Calculations on CrTiN [P4/nmm] with r2SCAN meta-GGA yield a shear modulus of 158 GPa, a Young's modulus of 371 GPa, a Poisson's ratio of 0.17, a mass density of 5.87 g/cm3, a bulk modulus B of 187 GPa and a universal anisotropy index A^U of 0.11.
With optB88-vdW, we obtain for Ga4 S3 Te1 [P3m1] a heat of formation of -0.63 eV atom⁻¹.
Calculations on Cr1 Cs1 Cu1 F6 [Imma] with r2SCAN+U yield an energy above the convex hull of 0.0 meV/atom and a mass density of 4.37 g/cm3.
With r2SCAN meta-GGA, we obtain for Ag1 Ga1 Mg14 [Amm2] a D(EF) of 0.36 per eV per atom.
With MACE-MPA-0 (machine-learned potential), we obtain for Ba1 Li1 O6 Ru1 Sr1 [F-43m] (remark: without LO-TO splitting) a top zone-centre optical mode of 683 cm⁻¹.
Calculations on Co2 F3 O1 [Imma] with r2SCAN+U yield a me* (DOS) of 8.3 m_0, an effective density of states for electrons at T = 300 K of 6.1e+20 per cm³, a separation between the lowest conduction band and the next one of the same spin of 0.10 eV, a spin splitting between the conduction band edges of 2.24 eV, a hole effective mass mh* of 6.0 m_0 and a hole DOS effective mass of 9.8 m_0.
Calculations on Ac2CuOsO8 [P-1] with r2SCAN meta-GGA yield an electron effective mass m* of 1.40 m_0.
Calculations on F22 Sr5 Zr3 [P21212] with r2SCAN meta-GGA yield a wavenumber of the most intense Raman band of 532 cm⁻¹, a % of total integrated Raman intensity in the dominant peak of 35, a scattering efficiency of the most intense Raman band of 23 ×10⁻⁹ per cm per sr, a sum of the scattering efficiencies of all Raman lines of 68 ×10⁻⁹ per cm per sr and an average high-frequency dielectric constant ε∞ of 2.42.
Calculations on CsRb3S2 [P-4m2] with r2SCAN meta-GGA yield a θD from elastic constants of 144.0 K.
With r2SCAN meta-GGA, we obtain for Ca1 P2 Zn2 [P-3m1] an energy above the convex hull of 0.0 meV/atom, a cohesive energy of 3.21 eV atom⁻¹ and a mass density of 4.07 g/cm3.
With r2SCAN meta-GGA, we obtain for Ge1 O4 Sn1 [I41md] an rms vibrational amplitude of tin along a single axis at T = 0 K of 0.029 Å, an rms vibrational amplitude of germanium along a single axis at T = 0 K of 0.034 Å and an rms vibrational amplitude of oxygen along a single axis at T = 0 K of 0.052 Å.
Calculations on CaLa2Sn5 [Cmcm] with r2SCAN meta-GGA yield a Fermi-level density of states g(EF) in the presence of SOC of 0.44 per eV per atom.
With r2SCAN meta-GGA, we obtain for Mg1 Na1 O2 Rb1 [C2/c] a mean atomic volume of 15.8 Å^3/atom.
With r2SCAN+rVV10, we obtain for C16H10Br2F4N6O2 [P-1] a n(C 2p) per atom summed over filled states of 2.5, a mean energy of the filled carbon 2p states measured from the valence band edge of -5.66 eV, a n(H 1s) per atom summed over filled states of 0.6, a mean energy of the filled hydrogen 1s states measured from the valence band edge of -6.52 eV, a n(O 2p) per atom summed over filled states of 4.7 and a mean energy of the filled oxygen 2p states measured from the valence band edge of -2.73 eV.
Calculations on H2 O12 Si4 Zn3 [P-1] with r2SCAN+rVV10 yield an energy above the convex hull of 0.0 meV/atom, a cohesive energy of 5.40 eV atom⁻¹ and a mass density of 3.71 g/cm3.
With r2SCAN meta-GGA, we obtain for B2 In1 Mg2 [P63/mmc] a mass density of 4.24 g/cm3, an energy above the convex hull of competing phases of 32 meV/atom, a cohesive energy of 3.77 eV atom⁻¹ and an electronic DOS g(EF) of 0.19 per eV per atom.
With r2SCAN meta-GGA, we obtain for Li2 S3 Sn1 [C2/c] a n(Sn 5s) per atom summed over filled states of 1.1, a mean energy of the filled tin 5s states measured from the valence band edge of -7.58 eV, a n(Sn 5p) per atom summed over filled states of 2.0, a n(S 3p) per atom summed over filled states of 4.9 and a mean energy of the filled sulfur 3p states measured from the valence band edge of -1.77 eV.
With r2SCAN+rVV10, we obtain for Cl6 Rb1 Ta1 [C2/c] an average partial charge on rubidium by Bader partitioning of 0.89 e, an average partial charge on tantalum by Bader partitioning of 2.62 e and an average partial charge on chlorine by Bader partitioning of -0.59 e.
With HSE06 hybrid DFT, we obtain for Hf1 S1 Se2 (100) [P21/m] (Se termination above S, from the bulk band edges) a surface electron affinity χ of 4.56 eV.
With r2SCAN+rVV10, we obtain for a film of HfO2(010) [Pbca] on SrO(100) [Fm-3m] a W_sep of 1.57 J/m², a shortest interatomic distance across the interface of 2.01 Å and an interfacial dipole shift of 3.36 eV.
With r2SCAN+rVV10 and r2SCAN, we obtain for Ba4AsPO [Cmcm] an average high-frequency dielectric constant ε∞ of 7.49.
With r2SCAN meta-GGA, we obtain for Ni1 Pd1 Si2 [Pmc21] a shear modulus of 77.0 GPa, a Young's modulus of 201 GPa, a Poisson's ratio of 0.31, a mass density of 6.90 g/cm3, a bulk modulus B of 172 GPa and a universal anisotropy index A^U of 1.5.
Calculations on a random alloy of CdGeAs0.75P1.25 [I-42d] with r2SCAN+rVV10 yield a mixing enthalpy of 4.3 meV/atom, a ΔH_mix/[x(1 − x)] of 0.036 eV per shared site, a mass density of 5.01 g/cm3 and a relative volume of mixing ΔV_mix/V_Vegard of -0.1 %.
Calculations on MgPt7In2P2 [I4/mmm] with r2SCAN meta-GGA yield a bare intraband plasma frequency ħω_p of 3.92 eV, a smallest eigenvalue of the unscreened plasma frequency tensor of 3.06 eV, a first (lowest) plasmon energy of 15.45 eV, a quasi-static Q_LSPR (−ε1/ε2) at 633 nm of 0.22, a solar-weighted absorptance of an optically thick sample of 35 % and a luminous transmittance T_lum for a 10 nm thin film of 20 %.
With r2SCAN meta-GGA, we obtain for Al16 Pt7 Zr6 [Fm-3m] a SC gap of 0.20 meV, a relative spread of SC gap values of 73 %, a London penetration depth λL of 89 nm, a superconducting coherence length of 250 nm, a phonon-enhanced Sommerfeld coefficient of 37 mJ/(K² mol of formula units) and a Fermi-level density of states g(EF) summed over spin of 0.35 per eV per atom.
With r2SCAN meta-GGA, we obtain for La2 O11 Te4 [C2/c] (T/K = 300) a median phonon group velocity (heat-carrying modes, κ_max direction) of 1.8 km s⁻¹ and a median lifetime of heat-carrying phonons along the direction of highest thermal conductivity of 7.7 ps.
With HSE06 hybrid DFT, we obtain for Ba1 O5 Ti2 [C2] a calculated Eg^dir of 4.32 eV, a calculated band gap with SOC of 3.80 eV, a mass density of 5.11 g/cm3 and an energy above the convex hull of competing phases of 18 meV/atom. Measurements on it find an optical gap of 3.4 eV (roughly, at an unstated temperature, from the optical absorption edge, on a single crystal) and a density of 5.2 g/cm³ (monoclinic, single crystal).
Calculations on Ca2YTaO6 [Pc] with r2SCAN meta-GGA yield an average partial charge on calcium by Bader partitioning of 1.59 e, an average partial charge on yttrium by Bader partitioning of 2.23 e, an average partial charge on tantalum by Bader partitioning of 3.00 e and an average partial charge on oxygen by Bader partitioning of -1.40 e.
Calculations on Ni1 O6 Pt2 Zn1 [Cmmm] (temperature: 300) with Boltzmann equation in PET-MAD, on a structure that the potential relaxed and DFT didn't yield a coherence fraction κC/κL at 300 K (MLIP, BTE) of 1.04 %, a MLIP-BTE ratio of four-phonon to total scattering for heat-conducting modes at T = 300 K of 12.9 %, a mean free path above which phonons carry half of the heat at 300 K (Boltzmann transport, machine-learned potential) of 87.2 nm, a lattice thermal conductivity along the a axis at 300 K from the Boltzmann transport equation with a machine learning interatomic potential of 20.13 W m-1 K-1, a b-axis lattice thermal conductivity at 300 K (machine-learned interatomic potential, phonon BTE) of 11.25 W m-1 K-1 and a κph ∥ c (300 K, BTE, ML potential) of 35.43 W m-1 K-1.
With DFT (PBEsol), we obtain for Cs1 Na1 Po1 [P4/nmm] a hole conductivity effective mass (directional harmonic mean) of 0.723 m_0, a G_VRH of 7.04 GPa, a Young's modulus (Voigt–Reuss–Hill average) of 18.23 GPa, a C11 of 26.40 GPa and a C12 of 6.20 GPa.
With r2SCAN+U, we obtain for Cr1 O4 Ta1 [P2/c] a largest atomic magnetic moment of 2.44 Bohr magnetons, a μ0M of 0.00 T and a lowest energy among non-FM spin configurations, referenced to FM of -2 meV per magnetic atom.
With r2SCAN meta-GGA, we obtain for Cu2 Hf1 Te3 [C2/m] a maximum polar LO phonon wavenumber of 209 cm⁻¹.